{"formula": "calciotantite (CaTa4O11)", "xc": "DFT-r2SCAN", "volume V at T = 300 K [Å3/atom]": 12.97, "density at 300 K [g cm⁻³]": 7.52, "static bulk modulus [GPa]": 189, "bulk modulus K at T = 0 K [GPa]": 187, "bulk modulus K at T = 300 K [GPa]": 186, "constant-pressure heat capacity at 300 K [J/(mol K)]": 302, "lab value": "volume = 12.81 Å³/atom (diffraction), density = 7.6 g/cm³ (X-ray density)"}
{"formula": "Cs2PtH6", "sg": "Fm-3m", "xc": "DFT-r2SCAN", "constant-volume heat capacity at 50 K [J/(mol K)]": 60.3, "constant-volume heat capacity at 100 K [J/(mol K)]": 74.7, "constant-volume heat capacity at 200 K [J/(mol K)]": 96.3, "constant-volume heat capacity at 298 K [J/(mol K)]": 117.0, "constant-volume heat capacity at 600 K [J/(mol K)]": 163.8, "constant-volume heat capacity at 1000 K [J/(mol K)]": 193.5}
{"formula": "La7PtCl12", "sg": "R-3, #148", "xc": "r2SCAN+rVV10", "energy above the hull (EAH) [meV atom⁻¹]": 92, "E_coh [eV/atom]": 4.94, "D(EF) [per eV per atom]": 0.25, "bare linear specific-heat coefficient γb [mJ/(mol K²)]": 12.0, "volumetric mass density [g cm⁻³]": 4.15, "energy of formation including the spin-orbit interaction [eV/atom]": -2.368}
{"formula": "Ti2VNi9", "sg": "P4/mmm, #123", "xc": "DFT-r2SCAN", "energy above the hull (EAH) [meV atom⁻¹]": 40, "E_coh [eV/atom]": 5.00, "D(EF) [per eV per atom]": 0.33, "bare linear specific-heat coefficient γb [mJ/(mol K²)]": 9.4, "volumetric mass density [g cm⁻³]": 8.28}
{"formula": "glassy Ta–Ge–Zn–Al–O (18.4 at.% Ta, 7.9 at.% Ge, 2.8 at.% Zn, 2.5 at.% Al and 68.4 at.% O)", "xc": "r2SCAN+rVV10", "remark": "a learned potential made the glass", "phonon contribution to the entropy at 300 K [k_B per atom]": 2.38, "energy of zero-point motion [meV atom⁻¹]": 74.3}
{"formula": "Ti2VMo", "sg": "F-43m, #216", "xc": "DFT-r2SCAN", "energy above the hull (EAH) [meV atom⁻¹]": 62, "E_coh [eV/atom]": 4.93, "D(EF) [per eV per atom]": 1.19, "bare linear specific-heat coefficient γb [mJ/(mol K²)]": 11.24, "volumetric mass density [g cm⁻³]": 6.39}
{"formula": "NiRu2Ir9", "sg": "P4/mmm, #123", "xc": "DFT-r2SCAN", "energy above the hull (EAH) [meV atom⁻¹]": 14, "E_coh [eV/atom]": 6.80, "D(EF) [per eV per atom]": 0.85, "bare linear specific-heat coefficient γb [mJ/(mol K²)]": 24.0, "volumetric mass density [g cm⁻³]": 19.92, "cohesive energy with SOC [eV/atom]": 6.21}
{"formula": "Hf4TiC5", "sg": "R-3m, #166", "case": "double counting: fixed, bands: pbesol, kelvin: 600", "xc": "PBEsol+DMFT at 600 K with a fixed double counting", "magnetic-ion character at the poorer band edge in DMFT, set to 0 if gapless or if a wide band determines the gap [%]": 0.00, "electronic heat capacity coefficient by DMFT [mJ/(mol K²)]": 3.4}
{"formula": "Sc2CoSi2", "sg": "Pbam, #55", "xc": "DFT-r2SCAN", "energy above the hull (EAH) [meV atom⁻¹]": 94, "E_coh [eV/atom]": 5.15, "D(EF) [per eV per atom]": 0.50, "bare linear specific-heat coefficient γb [mJ/(mol K²)]": 5.85, "volumetric mass density [g cm⁻³]": 4.31}
{"formula": "PdGe2", "sg": "Fm-3m, #225", "xc": "DFT-r2SCAN", "S_vib(50 K) [J/(mol K)]": 18.9, "S_vib(100 K) [J/(mol K)]": 48.9, "S_vib(200 K) [J/(mol K)]": 92.7, "S_vib(298 K) [J/(mol K)]": 121.2, "S_vib(600 K) [J/(mol K)]": 172.5, "S_vib(1000 K) [J/(mol K)]": 210.3}
{"formula": "La3RuC4", "sg": "C2/m, #12", "xc": "DFT-r2SCAN", "energy above the hull (EAH) [meV atom⁻¹]": 34, "E_coh [eV/atom]": 6.40, "D(EF) [per eV per atom]": 0.43, "bare linear specific-heat coefficient γb [mJ/(mol K²)]": 8.16, "volumetric mass density [g cm⁻³]": 6.61}
{"formula": "Mg3In12Bi", "sg": "P4/mmm, #123", "xc": "DFT-r2SCAN", "E_coh [eV/atom]": 2.30, "D(EF) [per eV per atom]": 0.41, "bare linear specific-heat coefficient γb [mJ/(mol K²)]": 15.4, "volumetric mass density [g cm⁻³]": 6.82, "energy of formation including the spin-orbit interaction [eV/atom]": -0.037}
{"formula": "Sb-doped NiZn (Sb on 4/10 Zn sites)", "xc": "DFT-r2SCAN", "remark": "it fails the test of stability", "reaction volume change ΔV/V0 (elements → compound) [%]": -17.2, "formation energy [eV/atom]": -0.117, "energy with respect to the most stable combination of other phases [eV/atom]": 0.13}
{"formula": "Y2Co12B7", "sg": "P-6, #174", "xc": "DFT-r2SCAN", "energy above the hull (EAH) [meV atom⁻¹]": 146, "E_coh [eV/atom]": 5.36, "D(EF) [per eV per atom]": 0.64, "bare linear specific-heat coefficient γb [mJ/(mol K²)]": 31.7, "volumetric mass density [g cm⁻³]": 7.73}
{"formula": "Zr2NbZn6", "sg": "P6/mmm", "xc": "DFT-r2SCAN", "energy above the hull (EAH) [meV atom⁻¹]": 78, "E_coh [eV/atom]": 3.21, "D(EF) [per eV per atom]": 0.70, "bare linear specific-heat coefficient γb [mJ/(mol K²)]": 14.94, "volumetric mass density [g cm⁻³]": 7.52}
{"formula": "MoRh", "sg": "P4/mmm, #123", "xc": "DFT-r2SCAN", "energy above the hull (EAH) [meV atom⁻¹]": 9, "E_coh [eV/atom]": 5.72, "D(EF) [per eV per atom]": 0.49, "bare linear specific-heat coefficient γb [mJ/(mol K²)]": 2.32, "volumetric mass density [g cm⁻³]": 11.4}
{"formula": "BiMnSbO6", "sg": "P42nm, #102", "xc": "r2SCAN+U", "energy above the hull (EAH) [meV atom⁻¹]": 158, "D(EF) [per eV per atom]": 0.16, "bare linear specific-heat coefficient γb [mJ/(mol K²)]": 3.33, "volumetric mass density [g cm⁻³]": 7.17, "energy of formation including the spin-orbit interaction [eV/atom]": -1.478}
{"formula": "SrIn2SnBi2", "sg": "Pmc21, #26", "xc": "r2SCAN+rVV10", "energy above the hull (EAH) [meV atom⁻¹]": 144, "E_coh [eV/atom]": 2.88, "D(EF) [per eV per atom]": 0.28, "bare linear specific-heat coefficient γb [mJ/(mol K²)]": 3.90, "volumetric mass density [g cm⁻³]": 7.29, "energy of formation including the spin-orbit interaction [eV/atom]": -0.241}
{"formula": "ScTiCu4Al2", "sg": "I41/amd", "xc": "DFT-r2SCAN", "energy above the hull (EAH) [meV atom⁻¹]": 0.0, "E_coh [eV/atom]": 4.33, "D(EF) [per eV per atom]": 0.27, "bare linear specific-heat coefficient γb [mJ/(mol K²)]": 5.20, "volumetric mass density [g cm⁻³]": 5.96}
{"formula": "SrCaMgSbAs", "sg": "Cmc21, #36", "xc": "r2SCAN+rVV10", "S_vib(50 K) [J/(mol K)]": 22.0, "S_vib(100 K) [J/(mol K)]": 67.0, "S_vib(200 K) [J/(mol K)]": 137.0, "S_vib(298 K) [J/(mol K)]": 183.0, "S_vib(600 K) [J/(mol K)]": 267.5, "S_vib(1000 K) [J/(mol K)]": 331.0}
{"formula": "Ti6N", "sg": "P-31m, #162", "xc": "PBEsol+DMFT", "electronic specific heat coefficient [mJ/(mol K²)]": 19.341}
{"formula": "RhPt2Zn8", "sg": "Immm", "xc": "DFT-r2SCAN", "energy above the hull (EAH) [meV atom⁻¹]": 18, "E_coh [eV/atom]": 3.02, "D(EF) [per eV per atom]": 0.32, "bare linear specific-heat coefficient γb [mJ/(mol K²)]": 8.1, "volumetric mass density [g cm⁻³]": 10.68, "energy of formation including the spin-orbit interaction [eV/atom]": -0.410}
{"formula": "Sc2Te3 (scandium(III) telluride)", "sg": "P21/m, #11", "xc": "r2SCAN+rVV10, harmonic, at constant volume", "harmonic heat capacity at 298 K by r2SCAN [J/(mol K)]": 119.5}
{"formula": "LiC5", "sg": "C2/m, #12", "xc": "a learned potential, harmonic, at constant volume, without any electrons' part, on a structure that the potential relaxed and DFT didn't", "harmonic heat capacity at 298 K by a learned potential [J/(mol K)]": 66.6}
{"formula": "NbNi4Ru", "sg": "F-43m", "xc": "DFT-r2SCAN", "energy above the hull (EAH) [meV atom⁻¹]": 27, "E_coh [eV/atom]": 5.38, "D(EF) [per eV per atom]": 1.13, "bare linear specific-heat coefficient γb [mJ/(mol K²)]": 15.96, "volumetric mass density [g cm⁻³]": 9.87}
{"formula": "V2GaC", "sg": "P63/mmc, #194", "case": "-1% biaxial strain in the (0001) plane", "xc": "PBEsol+DMFT", "electronic specific heat coefficient [mJ/(mol K²)]": 6.492}
{"formula": "SrY2In3", "sg": "P4/mmm, #123", "xc": "DFT-r2SCAN", "energy above the hull (EAH) [meV atom⁻¹]": 20, "E_coh [eV/atom]": 3.45, "D(EF) [per eV per atom]": 0.60, "bare linear specific-heat coefficient γb [mJ/(mol K²)]": 8.46, "volumetric mass density [g cm⁻³]": 5.90}
{"formula": "CaNiSnGe2", "sg": "Fmm2, #42", "xc": "PBEsol+DMFT", "electronic specific heat coefficient [mJ/(mol K²)]": 4.780}
{"formula": "CaAu2Al2", "sg": "P4/nmm, #129", "xc": "DFT-r2SCAN", "energy above the hull (EAH) [meV atom⁻¹]": 0.0, "E_coh [eV/atom]": 3.91, "D(EF) [per eV per atom]": 0.39, "bare linear specific-heat coefficient γb [mJ/(mol K²)]": 4.60, "volumetric mass density [g cm⁻³]": 8.05, "energy of formation including the spin-orbit interaction [eV/atom]": -0.718}
{"formula": "YFePdSi2", "sg": "I-4m2, #119", "xc": "PBEsol+DMFT", "electronic specific heat coefficient [mJ/(mol K²)]": 13.215}
{"formula": "NdCrO3 (neodymium chromite)", "sg": "Pnma, #62", "xc": "r2SCAN+U", "constant-volume heat capacity at 50 K [J/(mol K)]": 13.0, "constant-volume heat capacity at 100 K [J/(mol K)]": 36.5, "constant-volume heat capacity at 200 K [J/(mol K)]": 75.5, "constant-volume heat capacity at 298 K [J/(mol K)]": 96.0, "constant-volume heat capacity at 600 K [J/(mol K)]": 116.0, "constant-volume heat capacity at 1000 K [J/(mol K)]": 121.5}
{"formula": "SrLa2Se4", "sg": "I-42d, #122", "xc": "r2SCAN+rVV10", "S_vib(50 K) [J/(mol K)]": 35.7, "S_vib(100 K) [J/(mol K)]": 109.2, "S_vib(200 K) [J/(mol K)]": 214.2, "S_vib(298 K) [J/(mol K)]": 280.7, "S_vib(600 K) [J/(mol K)]": 400.4, "S_vib(1000 K) [J/(mol K)]": 489.3}